Simulation summary

When rhombohedral Mn₃(BO₃)₄ [#155] is calculated with DFT (PBE), the largest atomic magnetic moment is 2.24 μB, the magnetization is 0.00 T and the energy of the lowest non-ferromagnetic order relative to the ferromagnetic state is -27 meV per magnetic atom.

We ran PET-MAD, on structures that it relaxed and DFT didn't on an orthorhombic TaRuAs(210) slab [#62] (remark: on (210), nearest to Ta) and found that its Ea(N₂(g) dissociative adsorption, MLIP//MLIP) is 1.10 eV, its dissociation barrier of adsorbed N₂ (MLIP, on MLIP-relaxed structures) is 1.70 eV, its energy of the N₂ dissociation transition state, optimised and evaluated with a machine-learned interatomic potential is 1.10 eV and its dissociative adsorption energy of N₂ with fragments on neighboring sites, relaxed and evaluated with a machine-learned potential is -0.28 eV.

As measured, AlF3 (R-3c) has a band gap of 11.0 eV (approximate value). When α-aluminum fluoride is calculated with hybrid DFT (HSE06), the calculated min. direct gap is 10.73 eV.

In the lab, K2ZnF4 (I4/mmm) shows a volume of 15.42 Å³/atom (diffraction). When cubic potassium tetrafluorozincate (K₂ZnF₄) [#227] is calculated with DFT (r2SCAN), the atomic volume is 17.4 Å³ per atom.

When ThRhAs [F-43m] is calculated with DFT (r2SCAN), the calculated density is 9.94 g/cm3, the energy above the convex hull of competing phases is 131 meV/atom and the E_coh is 5.93 eV atom⁻¹.

When cubic Pd₃Pb [#221] is calculated with rev-vdW-DF2, the bulk modulus B is 131 GPa.

We ran hybrid DFT (HSE06) on IBr [Cmcm] and found that its calculated min. direct gap is 2.28 eV.

We ran DFT (r2SCAN) on monoclinic Li₄CrMn₂P₃ [#12] and found that its largest atomic magnetic moment is 3.80 μB, its magnetization is 0.00 T and its energy of the lowest non-ferromagnetic order relative to the ferromagnetic state is -513 meV per magnetic atom.

We ran r²SCAN+U on tetragonal PbFeO₂F [#99] and found that its largest atomic magnetic moment is 3.86 μB, its magnetization is 0.00 T and its energy of the lowest non-ferromagnetic order relative to the ferromagnetic state is -207 meV per magnetic atom.

When orthorhombic Zr₂GeO₆ [#71] is calculated with DFT (PBE), the calculated Eg is 0.82 eV.

When orthorhombic NdSeCl [#62] is calculated with DFT (PBE) (remark: 4f levels left out), the calculated Eg is 1.19 eV.

We ran DFT (PBEsol) on L12 LaTl3 [Pm-3m] and found that its mean density of states in a window of roughly ±0.2 eV centred on EF is 0.534 states/eV per atom, its G_Hill is 24.52 GPa, its E_Hill is 63.96 GPa, its C11 is 80.18 GPa, its C12 is 41.55 GPa and its C44 is 28.76 GPa.